Calculations on YBiSe3 [Cmc21] with LDA yield a net magnetization of 0.0 μ_B/atom.

Calculations on MgZnO2 [P-6m2] (-1% uniaxial strain along [1-100]) with PBEsol yield an a-axis lattice constant of 3.451 Å, a c of 4.288 Å, a density of 4.532 g cm⁻³, a nearest-neighbor distance averaged over all atoms of 2.000 Å, a distance from zinc to the closest atom in its first coordination shell of 2.001 Å and a d_max from Zn to its first coordination shell of 2.144 Å.

Calculations on Ba3SiO [No. 176] with HSE06 yield a theoretical minimum direct band gap of 1.14 eV and a density of 4.90 g cm⁻³.

With r2SCAN, we obtain for Rb2LiScF6 [P63mc] a density of 3.74 g cm⁻³, an energy relative to the most stable decomposition products of 11 meV/atom and an E_coh of 4.83 eV per atom.

With vdW-DF-cx, we obtain for RbAuS [No. 63] a density of 5.98 g cm⁻³ and an energy relative to the most stable decomposition products of -27 meV/atom.

With RPBE, we obtain for ZnO [No. 216] an electron band mass of 0.12 m₀. In the lab, ZnO (wurtzite, P63mc) shows an electron mass of 0.28 m_e (isotropic).

With r2SCAN, we obtain for Th2HgP2 [No. 129] a cell volume per atom of 25 Å^3/atom.

Calculations on SrMnPF [No. 129] (double counting: following, kelvin: 600) with PBEsol+DMFT at 600 K yield a minimum of the magnetic-ion character at the VBM and at the CBM (DMFT, 0 if gapless or if the gap is set by a wide band) of 34 %.

With r2SCAN, we obtain for TaOsSb [No. 216] a formation energy from the elements of -0.3 eV per atom.

With isotropic Eliashberg theory in r²SCAN, we obtain for L10 PtZn [No. 123] an isotropic Migdal–Eliashberg critical temperature of 0.0 K.

With RPBE, we obtain for TaVO5 [No. 6] (at 12 GPa) a cell volume per atom of 12 Å^3/atom. In the lab, TaVO5 (Pnma) at ambient pressure shows a volume of 16.19 Å³/atom (diffraction).

With HSE06, we obtain for corundum-type Tm2S3 a density of 5.96 g cm⁻³ and an energy relative to the most stable decomposition products of 19 meV/atom. Experimentally, Tm2S3 (novel type) has a density of 6.06 g/cm³ (after shock compression).

With r2SCAN, we obtain for RhAuBi4 [No. 8] a net magnetization of 0.0 μ_B/atom.

With r²SCAN, with polar phonons by Feynman's polaron, we obtain for YAu3F6 [No. 162] an effective mass of the large electron polaron of 1.634 m₀ and a hole large-polaron effective mass of 1.781 m₀.

With r2SCAN, we obtain for TaWSi4 [No. 65] a hyperbolic window width ΔE of 0.00 eV, a C*ab of 3, a CIE 1976 lightness (L*) of 76, an a* (CIE 1976 L*a*b*) of -3, a b* value of 1 and a smallest principal plasma frequency ħω_p of 3.63 eV.

With PBEsol+U+V (U and V by linear response), we obtain for LiMnCrO4 [No. 74] (element: Mn) a maximum local magnetic moment (PBEsol+U+V) of 2.84 Bohr magnetons.

Calculations on MnFeCu [No. 129] with r2SCAN yield a density of 7.59 g cm⁻³, an E_coh of 3.89 eV per atom and a DOS(EF) of 0.52 per eV per atom.

Calculations on TiNb2Ge [No. 131] with r2SCAN yield a net magnetization of 0.2 μ_B/atom.

With PBEsol, we obtain for P substituting for S (P_S) (site 5 of 8) in NbWMo2S8 [No. 1] (1 in 24) (remark: doubtful) a density of states N(E) averaged over approximately EF ± 0.4 eV of 0.286 states/eV per atom.

With r2SCAN, we obtain for CeNi2Si2 [No. 139] a highest magnetic moment on any atom of 0.51 Bohr magnetons, a μ_0M_s of 0.08 T, an absolute DOS spin polarization at EF of 7 % and an energy by which FM order is favored over the best competing order of 4.5 meV per magnetic atom.

With r²SCAN+rVV10, we obtain for the (111) surface of W2TcSn [Fm-3m] a γ_surf of 1.3 J/m².

With r2SCAN, we obtain for Li2CaSi3 [No. 13] a formation energy from the elements of -0.3 eV per atom.

Calculations on CuInS2, doped with 10^19 cm⁻³ Li, grown at 850 °C with anion share 1 and copper share 1 with VASP (PBEsol) (remark: a lower limit) yield a log10 concentration at the solubility limit (at./cm³) of 21.50.

Calculations on Mn2CrI3Br4 [C2/m] with r²SCAN+rVV10 yield a highest magnetic moment on any atom of 4.47 Bohr magnetons, a μ_0M_s of 0.48 T and an energy by which FM order is favored over the best competing order of 2.7 meV per magnetic atom.